DFT results

Crystal  Space group  experiment  Theory  Cv(50 K) [J/(mol K)]  Cv(100 K) [J/(mol K)]  Cv(200 K) [J/(mol K)]  Cv(298 K) [J/(mol K)]  Cv(600 K) [J/(mol K)]  Cv(1000 K) [J/(mol K)]
Ba1 O24 P6 Sn4  #148  -  r²SCAN  94  238  441  567  752  822
Al3AsTe3  Cm  -  r2SCAN+rVV10  58.8  102.2  144.9  159.6  170.8  172.9
Mg6 Si1 Sn2  #71  -  r²SCAN  49.5  128.7  191.7  208.8  220.5  223.2
Au1 Co1 F6  #2  -  r2SCAN+U+rVV10  40.0  87.2  139.2  164.0  188.8  195.2
rutile nickel difluoride (NiF2)  #136  heat capacity = 64.11 J/(mol K) (298.15 K, evaluated compilation)  r2SCAN+U  8.1  26.7  51.9  62.4  71.4  73.5
defect pyrochlore CsFe2F6  #62  -  r2SCAN+U  54.9  108.9  170.1  194.4  216.0  221.4
La1 O6 Y3  #5  -  r²SCAN  28  86  169  206  237  245
Fe2Co3Ge  P-3m1  -  r²SCAN  18.0  71.4  121.8  136.2  146.4  148.2
F6 Ga1 Ni1 Pd1  #15  -  r2SCAN+U  41.4  92.7  160.2  189.0  214.2  220.5
Ge1 S3 Si1  #14  -  r2SCAN+rVV10  29.0  59.5  92.5  107.0  119.5  123.0
Ba1 Cu1 Er1 S3  #63  -  r²SCAN  47.4  93.6  129.6  139.8  147.0  148.8
AgTaO2F2  P21/m  -  r²SCAN  37.2  70.8  105.6  122.4  141.0  146.4
C2 F1 K1 O6 Pb2  #194  -  r2SCAN+rVV10  73  138  186  212  259  281
F7 Ge1 In1  #4  -  r²SCAN  31.5  83.7  150.3  181.8  211.5  219.6
Mn1 O8 P2 Sr1 Zn1  #2  -  r2SCAN+U  42  104  179  224  286  308
Ba2GeS3F2  Pnma  -  r²SCAN  54.4  115.2  167.2  183.2  195.2  197.6
shandite-type Pd3Tl2S2  -  -  r²SCAN  81.2  123.9  155.4  165.2  172.2  173.6
Pd5 Se1 Zn1  #123  -  r²SCAN  63.7  126.0  159.6  167.3  172.9  174.3
Br6 In2 Pa1  #14  -  r2SCAN+rVV10  150.3  195.3  216.0  220.5  223.2  224.1
Mo1 N2 Zn1  #186  -  r²SCAN  8.8  26.4  54.4  71.6  90.8  96.4
Na2ThF6  P321  -  r²SCAN  44.1  106.2  174.6  198.9  217.8  222.3
Ge4 Ir1  #152  -  r²SCAN  35.0  81.5  111.0  118.0  123.0  124.0
Co1 O1 Se1 Sr1  #186  -  r²SCAN  26.8  56.0  80.8  89.6  96.8  98.8
Ni7 Pt1  #225  -  r²SCAN  36.0  110.4  168.8  184.8  196.0  198.4
B2 Co2 La1  #139  -  r²SCAN  18.0  44.5  79.0  97.5  116.5  121.5
tetragonal cadmium diphosphide (CdP2)  -  heat capacity = 68.19 J/(mol K) (300 K)  r²SCAN  19.8  36.9  57.3  65.7  72.3  73.8
ordered Mg0.5Cd0.5Te0.25Se0.75  #5  -  r2SCAN+rVV10  19.2  33.6  44.2  47.2  49.2  49.6
Ga2 O14 P4 Sr1  #2  -  r²SCAN  46  130  256  334  447  491
Ti1 W3  #225  -  r²SCAN  22.8  59.6  86.0  93.2  98.0  99.2
lanthanum sesquiselenide (La2Se3)  #11  La2Se3 (I-43d): heat capacity = 30.013 cal/(mol K) (298 K)  r2SCAN+rVV10  54.0  96.5  116.5  121.0  124.0  124.5
Cu2 Hf1 S1 Se1 Te1  #12  -  r²SCAN  52.2  100.8  133.2  141.6  147.6  148.8
Sr2ZrSnO6  P21/c  -  r²SCAN  36  96  168  202  235  244